{"formula": "La3IrPt2Sn3", "sg": "P-62m, no. 189", "xc": "PBEsol with the coupling to phonons", "electronic heat capacity coefficient γel [mJ/(mol K²)]": 8.73}
{"formula": "LiFeSi2O6", "sg": "P21", "xc": "r2SCAN+U", "calculated band gap [eV]": 2.4}
{"formula": "NaCl-type NaBr", "case": "+3% equibiaxial strain in (111), other strain components zero", "xc": "r²SCAN", "mean nearest-neighbour distance [Å]": 3.026, "minimum first-shell distance around Na [Å]": 3.026, "maximum first-shell bond length around sodium [Å]": 3.026}
{"formula": "CrTiNbN3", "sg": "P-3m1, no. 164", "case": "ordered, space group P-3m1, 0% unlike pairs", "xc": "TPSS", "remark": "doubtful: it includes the strain energy of another functional's geometry", "enthalpy of formation [eV per atom]": -1.0}
{"formula": "DyPd2Sn", "sg": "Fm-3m, no. 225", "xc": "r²SCAN", "remark": "4f levels left out", "calculated band gap [eV]": 0.0}
{"formula": "SnSb2Te4", "sg": "R-3m, no. 166", "xc": "HSE", "calculated smallest direct band-gap energy Eg,dir [eV]": 0.28}
{"formula": "cubic K2SiF6", "experiment": "optical gap = 9.6 eV (powder, 7.3 K, exciton peak in synchrotron VUV luminescence excitation spectrum)", "xc": "HSE", "calculated band gap [eV]": 9.6}
{"formula": "SrPt2Si2", "sg": "P4/nmm, no. 129", "xc": "r²SCAN", "volume-normalized absorption cross-section of a small spherical particle in water, averaged over λ = 700–1350 nm [μm² per μm³]": 4.8, "volume-normalized absorption cross-section of a small spherical particle in water, averaged over λ = 400–700 nm [μm² per μm³]": 29.9}
{"formula": "TiNi2Be", "sg": "Fm-3m, no. 225", "xc": "GGA-PBE", "ρ_calc [g/cc]": 6.33, "E_hull (compound itself excluded from the hull) [meV atom⁻¹]": 36, "atomization energy per atom [eV per atom]": 5.03, "DOS at EF [per eV per atom]": 0.71}
{"formula": "LiZnAs", "sg": "F-43m, no. 216", "case": "lattice parameters set to LiZnP values", "experiment": "unstrained LiZnAs (F-43m): band gap = 1.51 eV (300 K, optical absorption edge)", "xc": "r2SCAN+D3(BJ)", "calculated band gap [eV]": 1.2}
{"formula": "PbSn3O8", "sg": "Pmmm, no. 47", "xc": "r2SCAN+rVV10", "ρ_calc [g/cc]": 7.67, "atomization energy per atom [eV per atom]": 4.73}
{"formula": "ScAuCd", "sg": "P-62m, no. 189", "xc": "r²SCAN", "ρ_calc [g/cc]": 9.77, "E_hull (compound itself excluded from the hull) [meV atom⁻¹]": -11, "atomization energy per atom [eV per atom]": 3.44, "DOS at EF [per eV per atom]": 0.82}
{"formula": "NaCoO2", "sg": "Pna21", "xc": "a study of an altermagnet's splitting in HSE06 (with r2SCAN+U's k-mesh correction)", "mean altermagnetic spin-splitting energy calculated with the HSE06 hybrid functional [eV]": 0.031}
{"formula": "ordered Si0.5Ge0.5", "sg": "P-6m2, no. 187", "xc": "LDA", "volume per atom [Å³/atom]": 21}
{"formula": "(H3O)Cl5", "sg": "Cm", "xc": "PBE+D3", "total magnetic moment per atom [μ_B/atom]": 0.0}
{"formula": "NpSn2Ge", "sg": "P4/mmm", "xc": "r²SCAN", "enthalpy of formation [eV per atom]": -0.3}
{"formula": "rutile SnO2", "sg": "P42/mnm", "xc": "rigid-ion Morse (force field)", "lowest zone-center optical phonon frequency (negative if imaginary) [cm^-1]": 171.4}
{"formula": "Li2PdAu2", "sg": "R-3m", "xc": "r²SCAN", "total magnetic moment per atom [μ_B/atom]": 0.0}
{"formula": "Fe2CoNi2", "sg": "Cm, no. 8", "xc": "MACE-MPA-0 (machine-learned potential)", "Voigt–Reuss–Hill shear modulus [GPa]": 73.47, "Hill Young's modulus EH [GPa]": 192.7, "Poisson's ratio (Hill)": 0.311}
{"formula": "fluorite CdF2", "sg": "Fm-3m, no. 225", "case": "at 5 GPa", "experiment": "CdF2 (Fm-3m) at ambient pressure: smallest direct gap = 8.4 eV", "xc": "WC", "calculated lowest direct bandgap [eV]": 3.551}
{"formula": "Ba2ZnBi2", "sg": "Ibam, no. 72", "experiment": "volume = 36.96 Å³/atom (200 K, diffraction)", "xc": "GGA-PBEsol", "volume per atom [Å³/atom]": 36}
{"formula": "Na2Ca2Ta3O10", "sg": "I4/mmm, no. 139", "xc": "r²SCAN", "total magnetic moment per atom [μ_B/atom]": 0.0}
{"formula": "KLiPt3", "sg": "P-6m2, no. 187", "xc": "GGA-PBE", "volume per atom [Å³/atom]": 21}
{"formula": "RbWO3F", "sg": "Cm, no. 8", "xc": "r²SCAN", "enthalpy of formation [eV per atom]": -2.6}
{"formula": "Li2Mg4Hf9N14", "sg": "P-3m1, no. 164", "xc": "r2SCAN+rVV10", "intermediate-to-maximum principal plasma frequency ratio": 1}
{"formula": "ordered Sc0.5Ga0.5N", "sg": "P3m1, no. 156", "xc": "GGA-PBE", "compression modulus [GPa]": 151}
{"formula": "CrB-type CaSi", "sg": "Cmcm", "experiment": "a = 4.59, b = 10.795, c = 3.91 Å (diffraction, on the paper's own axes), density = 2.39 g/cm³ (orthorhombic, 298 K)", "xc": "GGA-PBEsol", "a-axis length [Å]": 4.481, "lattice parameter b [Å]": 10.65, "lattice parameter c [Å]": 3.866, "ρ_calc [g/cc]": 2.453, "mean nearest-neighbour distance [Å]": 2.742}
{"formula": "BSe", "sg": "R3m, no. 160", "xc": "r2SCAN+D4", "volume per atom [Å³/atom]": 16}
{"formula": "Fr2ThBr6", "sg": "Fm-3m, no. 225", "xc": "r2SCAN+rVV10", "enthalpy of formation [eV per atom]": -2.1}
{"formula": "HfMoN2", "sg": "P-6m2, no. 187", "xc": "GGA-PBEsol", "remark": "without LO-TO splitting", "top zone-centre optical mode [cm^-1]": 527}
{"formula": "MgCd3F6", "sg": "R32", "xc": "r2SCAN+rVV10", "ρ_calc [g/cc]": 5.08, "E_hull (compound itself excluded from the hull) [meV atom⁻¹]": 142, "atomization energy per atom [eV per atom]": 3.65}
{"formula": "BaRu2P2", "sg": "I4/mmm, no. 139", "xc": "GGA-PBEsol", "ρph(300 K) in the ab plane [micro-ohm cm]": 18.46, "300 K lattice-scattering resistivity along c [micro-ohm cm]": 23.31, "electron-phonon coupling constant λ": 0.208, "electronic mean free path ℓ at 300 K [nm]": 12.32}